Calculated properties

With r2SCAN+rVV10, we obtain for MgAlSiOx glass (Mg:Al:Si = 36:33:31) (remark: a learned potential made the glass) a vibrational entropy (300 K) of 1.73 k_B per atom and a zero-point vibrational energy (ZPVE) of 90.7 meV per atom. With r2SCAN+U, we obtain for SrV6O11 in Cc a S_vib(50 K) of 13 J/(mol K), a S_vib(100 K) of 63 J/(mol K), a S_vib(200 K) of 194 J/(mol K), a S_vib(298 K) of 315 J/(mol K), a S_vib(600 K) of 585 J/(mol K) and a S_vib(1000 K) of 803 J/(mol K). With DFT-r2SCAN, we obtain for PdCuGa4 in I4/mcm an energy above hull (E_hull) of 66 meV per atom, a cohesive energy (E_coh) of 3.44 eV atom⁻¹, a Fermi-level density of states of 0.36 per eV per atom, a band value of the electronic specific heat coefficient of 5.10 mJ/(mol K²) and a volumetric mass density of 7.84 g/cc. Calculations on Ba2Cu(PO4)2 in C2/m with DFT-r2SCAN yield a Cv (T = 50 K) of 52 J/(mol K), a Cv (T = 100 K) of 114 J/(mol K), a Cv (T = 200 K) of 185 J/(mol K), a Cv (T = 298 K) of 228 J/(mol K), a Cv (T = 600 K) of 286 J/(mol K) and a Cv (T = 1000 K) of 309 J/(mol K). With DFT-r2SCAN, we obtain for Sr3Zn3In2 in Cmcm an energy above hull (E_hull) of 40 meV per atom, a cohesive energy (E_coh) of 2.19 eV atom⁻¹, a Fermi-level density of states of 0.55 per eV per atom, a band value of the electronic specific heat coefficient of 10.48 mJ/(mol K²) and a volumetric mass density of 5.13 g/cc. Calculations on SrMg2Cu2 in I4/mmm with DFT-r2SCAN yield an energy above hull (E_hull) of 66 meV per atom, a cohesive energy (E_coh) of 2.65 eV atom⁻¹, a Fermi-level density of states of 0.52 per eV per atom, a band value of the electronic specific heat coefficient of 6.15 mJ/(mol K²) and a volumetric mass density of 3.97 g/cc. With PET-OMAD-S (machine-learned potential), we obtain for RuPt in P4/mmm an average linear thermal expansion coefficient at room temperature of 8.172 ×10⁻⁶ K⁻¹, a macroscopic Grüneisen parameter at room temperature of 2.641, a Cp(300 K) of 48.48 J/(mol K) and an entropy at 298.15 K of 67.58 J/(mol K). With r2SCAN+DMFT at 600 K with a fixed double counting, we obtain for Fe3Sn7 in Im-3m (double counting: fixed, bands: r2scan, kelvin: 600) a smaller of the magnetic-ion shares of the valence and conduction band edge states in DMFT, taken as 0 when no gap exists or a wide band sets it of 0.00 % and an electronic heat capacity coefficient by DMFT of 68 mJ/(mol K²). Calculations on Pd12CuB4 in Im-3 with DFT-r2SCAN yield an energy above hull (E_hull) of 68 meV per atom, a cohesive energy (E_coh) of 4.77 eV atom⁻¹, a Fermi-level density of states of 0.42 per eV per atom, a band value of the electronic specific heat coefficient of 17.0 mJ/(mol K²) and a volumetric mass density of 9.91 g/cc. Calculations on SrNi2P2 in I4/mmm with DFT-r2SCAN yield an energy above hull (E_hull) of 0.0 meV per atom, a cohesive energy (E_coh) of 4.45 eV atom⁻¹, a Fermi-level density of states of 0.59 per eV per atom, a band value of the electronic specific heat coefficient of 6.90 mJ/(mol K²) and a volumetric mass density of 5.28 g/cc. Calculations on NiMn2Se4 in C2/m with DFT-r2SCAN yield an energy above hull (E_hull) of 33 meV per atom, a cohesive energy (E_coh) of 3.68 eV atom⁻¹, a Fermi-level density of states of 0.32 per eV per atom, a band value of the electronic specific heat coefficient of 5.25 mJ/(mol K²) and a volumetric mass density of 6.04 g/cc. Calculations on TaMoRu3Ir3 in P-6m2 with PBEsol+DMFT yield an electronic specific heat coefficient Cel/T of 14.480 mJ/(mol K²). With PBEsol+DMFT, we obtain for Ta2NbC3 in P4/nmm an electronic specific heat coefficient Cel/T of 4.140 mJ/(mol K²). With r2SCAN+U, we obtain for Ga2AlVO6 in C2/c a Cv (T = 50 K) of 14 J/(mol K), a Cv (T = 100 K) of 54 J/(mol K), a Cv (T = 200 K) of 129 J/(mol K), a Cv (T = 298 K) of 175 J/(mol K), a Cv (T = 600 K) of 226 J/(mol K) and a Cv (T = 1000 K) of 240 J/(mol K). With DFT-r2SCAN, we obtain for hexagonal Y(OH)3 in P63/m a S_vib(50 K) of 4.9 J/(mol K), a S_vib(100 K) of 20.3 J/(mol K), a S_vib(200 K) of 61.6 J/(mol K), a S_vib(298 K) of 100.1 J/(mol K), a S_vib(600 K) of 186.9 J/(mol K) and a S_vib(1000 K) of 259.7 J/(mol K). In the lab, it shows a standard entropy of 99.19 J/(mol K) (298.15 K, low-temperature calorimetry). With DFT-r2SCAN, we obtain for Ti4Ta3Nb4 in C2/m an energy above hull (E_hull) of 43 meV per atom, a cohesive energy (E_coh) of 6.17 eV atom⁻¹, a Fermi-level density of states of 1.38 per eV per atom, a band value of the electronic specific heat coefficient of 35.8 mJ/(mol K²), a volumetric mass density of 9.41 g/cc and a heat of formation with spin-orbit effects included of 0.036 eV atom⁻¹. Calculations on MnAl5 in P-62m with PBEsol+DMFT yield an electronic specific heat coefficient Cel/T of 5.508 mJ/(mol K²). Calculations on Y3Zn3Al2 in Cmcm with DFT-r2SCAN yield an energy above hull (E_hull) of 11 meV per atom, a cohesive energy (E_coh) of 3.47 eV atom⁻¹, a Fermi-level density of states of 0.63 per eV per atom, a band value of the electronic specific heat coefficient of 11.92 mJ/(mol K²) and a volumetric mass density of 5.06 g/cc. Calculations on Mg3Ag5 in Cmmm with DFT-r2SCAN yield an energy above hull (E_hull) of 18 meV per atom, a cohesive energy (E_coh) of 2.59 eV atom⁻¹, a Fermi-level density of states of 0.29 per eV per atom, a band value of the electronic specific heat coefficient of 5.52 mJ/(mol K²) and a volumetric mass density of 7.16 g/cc. Calculations on Mn6NO in R-3 with PBEsol+DMFT (remark: not the ground state) yield an electronic specific heat coefficient Cel/T of 95.92 mJ/(mol K²). With PBEsol+DMFT, we obtain for TiAs in P213 an electronic specific heat coefficient Cel/T of 3.078 mJ/(mol K²). With DFT-r2SCAN, we obtain for Pd4PtZn3 in Pmmm an energy above hull (E_hull) of 53 meV per atom, a cohesive energy (E_coh) of 3.78 eV atom⁻¹, a Fermi-level density of states of 0.30 per eV per atom, a band value of the electronic specific heat coefficient of 5.76 mJ/(mol K²), a volumetric mass density of 11.8 g/cc and a heat of formation with spin-orbit effects included of -0.457 eV atom⁻¹. With r2SCAN+rVV10, we obtain for Eu2SI in R-3m an energy above hull (E_hull) of 16 meV per atom, a cohesive energy (E_coh) of 4.28 eV atom⁻¹, a Fermi-level density of states of 0.33 per eV per atom, a band value of the electronic specific heat coefficient of 3.16 mJ/(mol K²), a volumetric mass density of 6.61 g/cc and a heat of formation with spin-orbit effects included of -1.941 eV atom⁻¹. Calculations on Ba3Pt2Zn2As4 in P-3m1 with r2SCAN+rVV10 yield an energy above hull (E_hull) of 39 meV per atom, a cohesive energy (E_coh) of 4.11 eV atom⁻¹, a Fermi-level density of states of 0.46 per eV per atom, a band value of the electronic specific heat coefficient of 11.9 mJ/(mol K²), a volumetric mass density of 7.49 g/cc and a heat of formation with spin-orbit effects included of -0.956 eV atom⁻¹.